Simulation summary

## C₅CuFeN₆O in I4mm, +1.2% biaxial strain in the (001) plane
SevenNet-l3i5+D3(BJ) (machine-learned potential) results
remark: doubtful: it relaxed to a cell whose proportions differ from the given one's by over 8%
V/N: 18.5 Å^3/atom

## Ca₄Mo₃O₁₀ in I4/mmm
r²SCAN results
V/N: 12.6 Å^3/atom

## Cu₄Mg₂Sr in I4/mcm
r²SCAN results
V/N: 18.4 Å^3/atom

## Ga₂Pd₃Y₃ in Cmcm
r²SCAN results
V/N: 20.6 Å^3/atom

## MgHfCoGa in F-43m
GGA-PBEsol results
V/N: 15.5 Å^3/atom

## KTeF5 in Pbcm
r²SCAN results
V/N: 17.3 Å^3/atom
lab value: volume = 17.48 Å³/atom (diffraction)

## AgAl₂NaTe₄ in I-4
PET-OMat-S (machine-learned potential) results
V/N: 33.2 Å^3/atom

## AlB2-type TiB2 in P6/mmm
GGA-PBEsol results
V/N: 8.4 Å^3/atom
lab value: volume = 8.59 Å³/atom (diffraction)

## CdGe₂Sb₄Zn in I-4
r²SCAN results
V/N: 30.0 Å^3/atom

## AgBrCl₃Ga in P1
r²SCAN results
V/N: 30.0 Å^3/atom

## Na2HgSiS2Se2 in C2
PET-OMAD-S+D3(BJ) (machine-learned potential) results
V/N: 21.9 Å^3/atom

## BBrCd₂ClO₃Rb in R3
HISS results
V/N: 26.3 Å^3/atom

## NPdSr₂Zn in P4/mmm
MS-B86bl results
V/N: 22.2 Å^3/atom

## Cu₂HgSe₂SnTe₂ in P1, P1 order with 50% unlike pairs
r²SCAN results
V/N: 27.6 Å^3/atom

## HfMoRu in Pmma
r²SCAN results
V/N: 16.4 Å^3/atom

## MoS₂Se₂V in P3m1, at 3 GPa
r²SCAN+D3(BJ) results
V/N: 17.9 Å^3/atom